Simulation summary

| crystal | space group | system | theory | remark | result | observed |
|---|---|---|---|---|---|---|
| Cu3PSe4 | Pmn21 | neutral Cu vacancy, site 4b at 0.25 0.32 0.49, Cu-rich | r²SCAN | - | E<sub>f</sub> (unrelaxed) 0.24 eV | - |
| C<sub>4</sub>H<sub>6</sub>HgN<sub>8</sub>S<sub>2</sub> | P2<sub>1</sub>/c | - | r2SCAN+rVV10 | - | ΔE<sub>hull</sub> 309 meV atom⁻¹; atomisation energy per atom 4.18 eV atom⁻¹; density 2.95 g/cm^3; energy of formation including the spin-orbit interaction 0.116 eV atom⁻¹ | - |
| TlIn<sub>2</sub>PuI<sub>6</sub> | R3 | - | r2SCAN+rVV10 | - | ΔE<sub>hull</sub> 55 meV atom⁻¹; atomisation energy per atom 2.87 eV atom⁻¹; density 5.29 g/cm^3; energy of formation including the spin-orbit interaction -0.824 eV atom⁻¹ | - |
| BaPdSi | P213 | - | r²SCAN | - | slope of ω(P) for the highest-energy phonon 8.2 cm-1/GPa; Grüneisen constant of the highest-frequency vibration 1.76; smallest Gruneisen parameter of phonon modes at 50 cm-1 and above 0.76; modulus of volume elasticity 68 GPa | - |
| BaSr<sub>2</sub>(PO<sub>4</sub>)<sub>2</sub> | R-3m | - | r²SCAN | - | highest infrared-active longitudinal optical mode frequency 1108 cm-1 | - |
| YMn3B4O12 | R3, No. 146 | - | r2SCAN+U | - | highest phonon frequency ω<sub>max</sub> 1425 cm-1; zone-center wavenumber ν<sub>LO</sub> of the highest longitudinal mode 1421 cm-1; mean vibrational frequency 528 cm-1; first-moment Debye temperature 1014 K; max. phononic bandgap width 201 cm-1; zero-point energy 98.3 meV atom⁻¹ | - |
| thallium(III) selenide | C2/c | - | r2SCAN+rVV10 | - | ∂E<sub>g</sub>/∂p -14.2 meV/GPa; calculated ∂E<sub>g</sub>/∂(ln V) 0.39 eV; calculated logarithmic volume derivative of the minimum direct bandgap 1.33 eV; modulus of hydrostatic compression 27.4 GPa | - |
| Gd<sub>3</sub>CuSiS<sub>7</sub> | P6<sub>3</sub> | - | r²SCAN | - | S c-axis RMS displacement at 298 K 0.089 Å; 298 K rms displacement ⟨u_⊥c²⟩^(1/2) of sulfur atoms 0.085 Å | - |
| TlS<sub>2</sub>O<sub>6</sub>F<sub>2</sub> | P-3 | - | r2SCAN+rVV10 | - | in-plane (ab) hole effective mass 8.1 m_0 | - |
| VCrSi<sub>4</sub> | C2/m | - | r²SCAN | - | lightness in the CIE L*a*b* color space 73; CIELAB red-green coordinate a* -3; CIELAB yellow-blue coordinate b* -3; C* 4 | - |
| AgZnF<sub>3</sub> | R-3c | holes in the valence band | r2SCAN + spin-orbit coupling | The holes are so heavy that they may hop rather than move in bands, which the calculation assumes | maximum power factor divided by relaxation time at 300 K 16 ×10¹⁰ W/(m K² s); maximum power factor divided by relaxation time at 600 K 14 ×10¹⁰ W/(m K² s); maximum power factor divided by relaxation time at 900 K 13 ×10¹⁰ W/(m K² s) | - |
| D03 Ni<sub>3</sub>Sn | - | - | r²SCAN | - | volume per atom 12.6 A^3/atom | volume 13.37 Å³/atom (diffraction) |
| magnesium dititanate | Cmc2<sub>1</sub> | at T = 300 K | r²SCAN | - | phonon thermal conductivity in the a direction inside one 100 nm grain 5.2 W/(m·K); lattice thermal conductivity κ<sub>L</sub> of an individual 100 nm crystallite along the b axis 3.2 W/(m·K); single-grain lattice thermal conductivity κ<sub>l</sub> (c axis, 100 nm grain) 4.1 W/(m·K) | - |
| La<sub>2</sub>NiTe | R-3m | - | r2SCAN+rVV10 | - | λ at the reflectance dip 720 nm; reflectance at the dip minimum 27 % | - |
| SrHfN<sub>2</sub> | P4/nmm | at T = 300 K | r²SCAN | - | lattice contribution to the thermal conductivity parallel to a 6.9 W/(m·K); κ<sub>L</sub> along b 6.9 W/(m·K); LTC along the c-axis 5.6 W/(m·K) | - |
| C<sub>4</sub>H<sub>4</sub>N<sub>6</sub>O<sub>4</sub> | P2<sub>1</sub>/c | - | r2SCAN+rVV10 | - | volume per atom 9.6 A^3/atom | volume 10.19 Å³/atom (294 K, diffraction) |
| DyCoC<sub>2</sub> | Amm2 | - | r²SCAN | - | N_5d(E<sub>F</sub>) of Dy in states/(eV·Dy atom) 0.24; N_3d(E<sub>F</sub>) of Co in states/(eV·Co atom) 0.78; N_2p(E<sub>F</sub>) of C in states/(eV·C atom) 0.13 | - |
| Sr<sub>3</sub>Pd<sub>4</sub>In<sub>4</sub> | Immm | - | r²SCAN | - | calculated bandgap energy 0.00 eV | - |
| Mg<sub>2</sub>PdAg | Fm-3m | - | r²SCAN | - | incompressibility 87 GPa | - |
| Hf<sub>2</sub>TiNi<sub>9</sub> | P4/mmm | - | r²SCAN | - | absorptive part of the interband relative permittivity at 0.5 eV 9.2; absorptive part of the interband relative permittivity at 0.75 eV 8.2; absorptive part of the interband relative permittivity at 1 eV 15; absorptive part of the interband relative permittivity at 1.25 eV 30; absorptive part of the interband relative permittivity at 1.5 eV 43; absorptive part of the interband relative permittivity at 2 eV 52 | - |
| beryllium metaphosphate | C222<sub>1</sub> | - | r²SCAN | - | main component V<sub>zz</sub> of the EFG tensor at Be 0.064 ×10²¹ V/m²; EFG asymmetry parameter η at the Be site 0.28; magnitude of the Be quadrupole coupling constant 0.082 MHz; frequency of the uppermost Be NQR line 0.042 MHz | - |
| YSeI | Pmmn | - | r2SCAN+rVV10 | - | sliding barrier ΔE<sub>slide</sub> 4.90 meV/Å^2; interlayer sliding barrier (at the harder gap if there are two) 4.90 meV/Å^2 | - |
| CoFe<sub>2</sub>V<sub>3</sub>(PO<sub>4</sub>)<sub>6</sub> | P1 | - | r2SCAN+U | - | bulk-to-shear modulus ratio 3.20; speed of longitudinal sound waves 7.55 km/s; S-wave velocity V<sub>S</sub> 3.54 km/s; mean sound velocity v<sub>m</sub> 3.99 km/s; Debye temperature θ<sub>D</sub> 519 K; κ<sub>L</sub>,min 1.6 W/(m·K) | - |
| Ni<sub>3</sub>Pd<sub>4</sub> | I4/mmm | - | r²SCAN | - | density 10.80 g/cm^3; decomposition energy ΔE<sub>d</sub> (compound minus competing phases) 33 meV atom⁻¹; atomisation energy per atom 4.32 eV atom⁻¹; total density of states (TDOS) at E<sub>F</sub> 1.10 per eV per atom | - |